Computed values

Calculations on Hf2ScKO6 (C2/m) with PBE yield a mass density of 5.540 g/cm^3, an average nearest-neighbor distance ⟨dNN⟩ of 2.073 Å, a cell parameter a of 11.28 Å, a b lattice parameter of 5.682 Å, a cell length c of 5.593 Å and a conventional unit-cell parameter β of 116.1 degrees.
With PBE, we obtain for cubic lanthanum aluminate an electron effective mass m* of 0.58 m0.
Calculations on MnMgCs2F6 (Fm-3m) with r2SCAN+U yield a mass density of 4.94 g/cm^3 and a signed distance to the hull of all other phases (positive above) of 23 meV atom⁻¹.
With GW (G0W0@PBE), we obtain for CdBeSSe (P3m1) a calculated bandgap of 2.06 eV.
With SevenNet-0+D3(BJ) (machine-learned potential), we obtain for an isolated sheet of Sn3PbO4 (Amm2) (1L) (remark: doubtful: it relaxed to a cell whose proportions differ from the given one's by over 8%) a cleavage energy of 0.47 J m-2.
Calculations on CrB-type NiZr with PBEsol yield a volume per atom of 16.2 Å^3/atom. As measured, NiZr (Cmcm) has a volume of 16.65 Å³/atom (diffraction).
With r2SCAN+rVV10, from the optical spectrum, we obtain for W2NaO2Br6 (Immm) a Drude plasma frequency of 1.86 eV.
Calculations on PdBaCl6 (C2/c) with r2SCAN+rVV10 yield an E_form of -1.54 eV/atom.
Calculations on Pt2Be (I4/mmm) with PBEsol yield an intrinsic resistivity at 300 K of 4.7 micro-ohm cm.
With PBEsol, we obtain for ruthenium disulfide (RuS2) (P42/mnm) a volume per atom of 16.9 Å^3/atom. In experiments on RuS2 (Pa-3), the volume is 14.72 Å³/atom (diffraction).
With PBE, we obtain for Eu2O2Br (I4/mmm) a net magnetization of 2.60 μ_B/atom.
With r2SCAN, we obtain for potassium ozonide (KO3) (Imm2) a calculated bandgap of 1.69 eV.